Ca5Si3 (I4/mcm) | r2SCAN + spin-orbit coupling (remark: The undoped crystal's own electrons and holes change the coefficient by 10 μV/K or more up to 10²¹ per cm³ at 300 K, up to 10²¹ at 600 K and up to 10²¹ at 900 K, and the second set's often at heavier doping and lower temperature too. Those values, of which some even have their sign reversed, hang on the overlap, and on giving electrons and holes the same relaxation time. r2SCAN can close a real gap. HSE06 gives these bands no gap) | intrinsic charge-carrier density (ni, 300 K) 1.9e+20 per cm³ | intrinsic charge-carrier density (ni, 600 K) 3.4e+20 per cm³ | intrinsic charge-carrier density (ni, 900 K) 5.2e+20 per cm³
Gd3Si5 on Ge(001) | r2SCAN with HSE06 band edges (remark: 4f levels left out) | ΦBn 0.195 eV | ΦBp 0.458 eV
Cs2Li2CeS4 (#12) | r2SCAN+rVV10 | absolute value of the nuclear quadrupole coupling constant of lithium 0.058 MHz | highest NQR transition frequency for Li 0.033 MHz | Vzz(Ce) 10.2 ×10²¹ V/m² | EFG asymmetry (Ce) 0.19
rutile TiO2 (#136) | SCAN+rVV10 | cell volume per atom 10 Å³ per atom [observed: volume 10.41 Å³/atom (diffraction)]
KSmP2S6 (P21) | DFT-r2SCAN | ν of the strongest IR band 657 cm⁻¹ | infrared intensity IIR of the strongest IR-active phonon 442 km/mol | ΣI_IR 2790 km/mol | highest polar longitudinal optical phonon frequency 674 cm⁻¹
CaHfPb2O6 (P4mm) | DFT-PBEsol | cell volume per atom 15 Å³ per atom
clinoenstatite (MgSiO3) (#14), substitutional Li impurity at the Mg site (Li(Mg)), site 4e at 0.24 0.01 0.46 | DFT-HSE06 (remark: further charges may be stable) | PL FWHM (300 K, electron capture, initial charge 0) 0.86 eV
BaUCl6 (#148) | r2SCAN+U | formation energy -2.4 eV atom⁻¹
YPd4In6 (#121) | DFT-r2SCAN | ρλ product along the least favorable axis 30.1 ×10⁻¹⁶ Ω m²
Ti10Sn3Bi3 (#189) | DFT-r2SCAN | ρλ product along the least favorable axis 52.1 ×10⁻¹⁶ Ω m² | spin polarization of the current -3 %
Ba2TiPbO6 (P4/mmm) | DFT-PBEsol | formation energy -2.4 eV atom⁻¹
CdI2/SnS2 vdW heterojunction | HSE06 with r2SCAN's spin-orbit shift | calculated Eg(bottom layer) 2.46 eV | calculated Eg(top layer) 3.12 eV